Calculated properties

Crystal & Symmetry & Case & experiment & Theory & Remark & Result \\
\hline
hafnium zirconate (HfZrO4) & Pc & Mg-Si pair (Mg(Hf)–Si(Hf)), an ordered alloy & - & DFT (r2SCAN) & the host may rearrange around Mg_Hf–Si_Hf(+1); a lower state of Mg_Hf–Si_Hf(+1) may be missing; the host may rearrange around Mg_Hf(0) & Eb ((Mg(Hf)-Si(Hf))^• formed from Mg(Hf)^× + Si(Hf)^•, positive if bound) 1.57 eV \\
Cu5Ge & R32 & - & - & DFT (r2SCAN) & - & ρph(300 K) along the best-conducting direction (r2SCAN, SOC-corrected where applicable) 8.46 uOhm cm \\
BaVBiO6 & P312 & - & - & AM05 & - & theoretical smallest valence-to-conduction band gap at the same k-point 0.886 eV \\
Rb3Ag2Cl5 & Immm & - & - & r2SCAN + spin-orbit coupling & - & spin-splitting energy ΔE (VB) 0.00 meV; spin-splitting parameter α of the valence band 0.00 eV Å; spin splitting ΔCB 0.00 meV; conduction-band spin-splitting coefficient α 0.00 eV Å \\
4H-carborundum & - & As-B pair (As(Si)–B(Si)) & - & hybrid DFT (HSE06) & - & spin magnetic moment in the 0 charge state 0 μB \\
Rb3AgS2 & R-3c & - & - & r2SCAN+rVV10 & - & shear modulus 7.2 GPa; modulus of elasticity 19.4 GPa; ν 0.34; ρ 3.39 g cm⁻³; K 20.5 GPa; universal anisotropy index A^U 0.37 \\
MnPdS4 & Imma & - & - & DFT (r2SCAN) & - & average volume of manganese atoms by Bader partitioning 9.0 Å3; average volume of palladium atoms by Bader partitioning 13.9 Å3; average volume of sulfur atoms by Bader partitioning 23.4 Å3 \\
TlPmCdCl6 & P-31c & - & - & r2SCAN+rVV10 & - & ΔE(VB1–VB2) 0.33 eV \\
RuRh2In & Fm-3m & - & - & DFT-PBEsol & doubtful: the cell is unstable against strain in DFT & elastic stiffness c11 135.0 GPa; elastic stiffness c12 239.5 GPa; elastic stiffness c44 90.72 GPa \\
PdCl5 & P-1 & - & - & hybrid DFT (HSE06) & - & theoretical Eg^dir 1.75 eV \\
film of orthorhombic PtGe2(110) on half-Heusler LiAlSi(110) & - & - & - & r2SCAN+rVV10 & - & smallest cross-interface atomic separation 2.35 Å; dipole-induced potential shift at the interface 0.68 eV \\
C28H26O4N8S14 & P-1 & - & - & G0W0 from r2SCAN, before the exciton & - & one-shot GW bandgap before subtracting the exciton binding energy 3.24 eV \\
Sc2PdGa3 & P63/mmc & - & - & DFT-PBEsol & - & bulk elastic modulus 112 GPa \\
FrCrBr3 & C2/m & - & - & r2SCAN+U+rVV10 shifted to the HSE06 gap & - & refractive index at 589 nm in a direction 38° from the a axis 1.87; b-axis refractive index at 589 nm 1.88; refractive index at 589 nm at 40° to the c axis 1.91 \\
Cu3Ga2Sb3 & P3 & - & - & r2SCAN+rVV10 & - & formation energy from the elements -0.1 eV atom⁻¹ \\
CrMnSi4 & C222 & - & - & DFT (r2SCAN) & the magnetic order is undecided & largest local moment 1.60 μB; magnetisation μ0M 0.17 T; absolute value of the spin polarization at EF 100 %; energy by which FM order is favored over the best competing order 0.2 meV per magnetic atom \\
Zr3RuRh2 & P4/mmm & - & - & DFT (r2SCAN) & - & C_abs/V of a small sphere in water (400–700 nm) 15 μm²/μm³; C_abs/V of a small sphere in water (700–1350 nm) 6.6 μm²/μm³ \\
CuVO4 & Imma & - & - & r2SCAN+rVV10 & - & theoretical Eg^dir 0.88 eV \\
Ca2RhZnO6 & C2/m & at 10 GPa & - & DFT (LDA) & - & DOS within ~0.2 eV of EF 0.700 states/eV per atom; spin polarization P close to the Fermi level 0.62 %; max. atomic spin moment ms 0.566 μB \\
h-MnScO3 & - & at 300 K & - & r2SCAN+U & - & lattice thermal conductivity 9.0 W/m·K; isotopically pure κph 9.0 W/m·K; κL at 100 nm grain size 5.9 W/m·K; thermal diffusivity α (lattice only) 3.2 mm²/s; constant-volume volumetric heat capacity ρc_v 2.84 MJ/(m³ K); anharmonic phonon line width in % of frequency (heat-capacity-weighted average) 2.0 \\
SnP2S6 & R3 & on the r2SCAN+rVV10 structure & band gap = 2.3 eV (layered rhombohedral R3, single crystal, UV-Vis-NIR transmission) & G0W0 from PBE & - & theoretical VBM–CBM gap 2.2 eV \\
YTaPt2Sn2 & Pmn21 & - & - & DFT (r2SCAN) & - & electron DOS effective mass 1.4 m_0; effective conduction band density of states (300 K) 4e+19 per cm³; energy separation to the next conduction band 0.00 eV; mh* 0.87 m_0; hole density-of-states effective mass 1.5 m_0; effective density of states at the valence band edge at room temperature 4.4e+19 per cm³ \\
(100) L21 ThAu2In surface & - & ThIn termination above 2 Au & - & DFT (r2SCAN) & - & E_vac − EF 3.3 eV \\
CsTl2MnCl5 & I4/mcm & - & - & r2SCAN+U+rVV10 & - & ΔE to next VB (same spin) 0.00 eV \\
SrIn & C2/m & - & - & WC & - & average volume per atom 35 Å³ per atom \\
LaIr2B2 & Fddd & - & - & HISS & - & average volume per atom 15 Å³ per atom \\
PbSn7Te8 & Fm-3m & - & - & r2SCAN+rVV10 & - & average surface energy γ_avg of the Wulff particle 0.37 J/m2; particle flatness (Wulff model) 1; elongation of the equilibrium morphology 1; Wulff shape sphericity Ψ 0.95; formation energy at a particle size of 5 nm -0.213 eV atom⁻¹ \\
ZrNi2Ga5 & I4/mmm & - & - & DFT (r2SCAN) & - & real part of the dielectric function at 633 nm 1.8; imaginary dielectric function ε2(633 nm) 27 \\
C15H18ClNO & P-1 & - & - & r2SCAN+rVV10 & - & formation energy from the elements -0.1 eV atom⁻¹ \\
Ge3O4 & P42/mbc & H interstitial & - & hybrid DFT (HSE06) & - & transition level (+1/−1) above Ev 2.02 eV; transition level (+1/−1) below Ec 1.16 eV \\
Sc2MnCo5B2 & P4/mbm & - & - & DFT (r2SCAN) & - & average volume per atom 11 Å³ per atom \\
Gd2Fe12P7 & Pm & - & - & DFT (r2SCAN) & metallic, and in good metals electrons carry most of the heat & bulk modulus divided by modulus of rigidity 1.63; longitudinal sound velocity 5.52 km/s; transverse acoustic velocity 3.20 km/s; Debye velocity 3.56 km/s; ΘD 451 K; κ_min 1.2 W/m·K \\